Within DFT (r2SCAN), FeZn2 in Cmcm is found to have an interband ε2 (3 eV) of 16 and an interband ε2 (5 eV) of 10.
the barium strontium telluride BaSr<sub>3</sub>Te<sub>4</sub> in Pm-3m, cubic was studied in r²SCAN+rVV10, where its isochoric specific heat at 298 K equals 0.215 J/(g K).
the manganese palladium oxide MnPdO<sub>4</sub> in C2/m, monoclinic (300 K) was studied in r²SCAN+U+rVV10, where its frequency below which heat is carried (50%) equals 136 cm-1 and its frequency below which heat is carried (90%) equals 259 cm-1.
Within DFT (r2SCAN), the (20-1) face of nickel vanadium sulfide NiV<sub>2</sub>S<sub>4</sub> in C2/m, monoclinic (S-terminated, with VS beneath) is found to have an outer atoms move out from slab middle (S) of 0.09 Å.
the yttrium scandium sulfide Y<sub>5</sub>Sc<sub>3</sub>S<sub>8</sub> in R-3m, rhombohedral was studied in DFT (r2SCAN), where its absorption of a small sphere in water (400 to 700 nm) equals 64 μm²/μm³ and its absorption of a small sphere in water (700 to 1350 nm) equals 2.8 μm²/μm³.
Within DFT (r2SCAN), the Nb-Mo compound Nb<sub>3</sub>Mo<sub>2</sub> in I4/mmm, tetragonal is found to have a width of hyperbolic range of 0.00 eV and a mean interband ε2 from 800 to 2500 nm of 35.
CO<sub>2</sub> in Pbcn, orthorhombic (8 GPa) was studied in optB86b-vdW (remark: without LO-TO splitting), where its highest zone-center phonon frequency equals 2396 cm-1. Experimentally, CO2 (alpha-CO2 (cubic), Pa-3) has a highest zone-centre phonon of 2344 cm⁻¹ (film, 65 K, infrared transmission spectroscopy).
Within r²SCAN+rVV10, the strontium nitride Sr<sub>2</sub>N in P6<sub>3</sub>mc, hexagonal is found to have a barrier to sliding of 0.28 meV/Å² and a barrier to sliding, at the harder gap if there are two of 0.28 meV/Å².
Within the study of adsorption in HSE06 (starting from r²SCAN+rVV10's structures), the (011) surface of CsLiHfTe3 in Cmcm (slab: large) is found to have an adsorption energy of CO by HSE06 of -0.69 eV.
Within r²SCAN+rVV10, AuAsSe in Pca2<sub>1</sub>, orthorhombic is found to have a mean on site force constant (Au) of 164 N/m, a mean on site force constant (As) of 160 N/m and a mean on site force constant (Se) of 141 N/m.
Within DFT (r2SCAN), W<sub>3</sub>Sn on an a-Al<sub>2</sub>O<sub>3</sub> substrate (remark: a learned potential made the glass) is found to have a work function of the parted electrode of 4.472 eV and a unrelaxed work of separation of 0.614 J/m².
SnV3Cl8 in R-3m was studied in r²SCAN+U+rVV10, where its mean electron effective mass equals 4.40 m_e.
spinel MnO<sub>2</sub> was studied in r²SCAN with spin–orbit coupling, where its spin magnetisation equals 1.06 T.
Within r²SCAN+rVV10, the indium zirconium selenide In<sub>2</sub>ZrSe<sub>3</sub> in P2<sub>1</sub>/m, monoclinic is found to have an elastic constant (C44) of 25.2 GPa, an elastic constant (C55) of 13.4 GPa, an elastic constant (C66) of 5.2 GPa, an elastic constant (C15) of 5.3 GPa, an elastic constant (C25) of -0.7 GPa and an elastic constant (C35) of 6.7 GPa.
Within DFT (r2SCAN), the (N<sub>O</sub>–Ca<sub>Al</sub>) defect complex in alpha-Al<sub>2</sub>O<sub>3</sub> (remark: Ca_Al–N_O(+4) can rearrange into a lower defect; Ca_Al–N_O(+4) may not be converged; the host may rearrange around Ca_Al–N_O(+4)) is found to have a metastable transition level above valence band (+4/+3) of -0.35 eV.
Within DFT (r2SCAN), the La-Pt-Ga compound LaPt<sub>3</sub>Ga<sub>2</sub> in P6/mmm, hexagonal (remark: metallic, and in good metals electrons carry most of the heat) is found to have a bulk over shear modulus of 2.16, a longitudinal sound speed of 4.45 km/s, a transverse sound speed of 2.38 km/s, a mean sound speed of 2.66 km/s, a Debye temperature of 300 K and a minimum lattice thermal conductivity of 0.74 W/(m K).
the Mg-Hf-Pd compound MgHf<sub>2</sub>Pd<sub>9</sub> in P4/mmm, tetragonal was studied in DFT (r2SCAN), where its absorption of a small sphere in water (400 to 700 nm) equals 8.9 μm²/μm³ and its absorption of a small sphere in water (700 to 1350 nm) equals 3.7 μm²/μm³.
Within DFT (r2SCAN), the palladium platinum sulfide PdPtS<sub>2</sub> in P4<sub>2</sub>/m, tetragonal (temperature: 300) is found to have a lattice thermal conductivity in its best direction at 300 K by the Boltzmann equation in r2SCAN of 24.05 W/(m K), a mean lattice thermal conductivity with one isotope of each element at 300 K by the Boltzmann equation in r2SCAN of 25.48 W/(m K), a share of the heat-carrying phonons' scattering that is by four-phonon collisions in r2SCAN at 300 K of 12 %, a free path beyond which half of the heat is carried at 300 K by the Boltzmann equation in r2SCAN of 158.7 nm, a lattice thermal conductivity along a at 300 K by the Boltzmann equation in r2SCAN of 23.04 W/(m K) and a lattice thermal conductivity along b at 300 K by the Boltzmann equation in r2SCAN of 23.04 W/(m K).
A neutral O vacancy in CdSn3Nb2O9 in Cm (O-rich) was studied in DFT (r2SCAN), where its formation energy equals 3.2 eV.
Within DFT (PBEsol), Han purple (BaCuSi<sub>2</sub>O<sub>6</sub>) in I4/mmm, tetragonal is found to have a largest spin moment on one atom of 0.607 μB.
Within DFT (r2SCAN), Ag3SbS3 in P21/c is found to have a rms displacement along one axis at 298 K (Ag) of 0.192 Å, a rms displacement along one axis at 298 K (Sb) of 0.136 Å and a rms displacement along one axis at 298 K (S) of 0.143 Å.
GaAlSbAs in R3m, rhombohedral (300 K) was studied in r²SCAN+rVV10, where its lattice thermal conductivity (a) equals 29 W/(m K), its lattice thermal conductivity (b) equals 29 W/(m K) and its lattice thermal conductivity (c) equals 28 W/(m K).
the Hf-Zr-Pd compound HfZr<sub>3</sub>Pd<sub>2</sub> in P4mm, tetragonal (4 GPa) was studied in DFT-LDA, where its density of states within about 0.2 eV of the Fermi level equals 0.642 states/eV per atom.
beta-ZrNI was studied in r²SCAN+rVV10, where its vibrational free energy (50 K) equals 50 meV/atom, its vibrational free energy (100 K) equals 47 meV/atom, its vibrational free energy (200 K) equals 33 meV/atom, its vibrational free energy (298 K) equals 9 meV/atom, its vibrational free energy (600 K) equals -102 meV/atom and its vibrational free energy (1000 K) equals -307 meV/atom.